Calculated properties

- monoclinic U2W3Si4 in P21/c: r2SCAN electrons per atom (filled shells, Si 3p) 2.6, band centre from the Fermi level (filled shells, Si 3p) -3.84 eV
- triclinic Cu15O12(AsO4)2 in P-1: r2SCAN computed band gap 0.13 eV
- hexagonal MgMoB4 in P6/mmm: r2SCAN nearest neighbours (B–B) 1.73 Å, nearest neighbours (Mo–B) 2.42 Å, nearest neighbours (Mg–B) 2.50 Å
- monoclinic Bi6Zn2Ru8O27 in C2: r2SCAN bulk modulus 136 GPa
- tetragonal Zr4MoRu3 in P4/mmm: r2SCAN formation energy -0.52 eV/atom
- tetragonal MnCoNi2Al4 in P4/mmm: HSE06 computed band gap 0.00 eV
- Sr2CaTeO6 in P21/c, (010) surface, ending in O over O and SrO, from the bulk band edges: HSE06 surface ionization energy 7.54 eV
- monoclinic NaGdI4 in P2/m: PBEsol ΔSCF, scaled to measurement energy of Ce³⁺'s lowest 4f-5d absorption 3.09 eV, energy of Ce³⁺'s 5d-4f emission 2.82 eV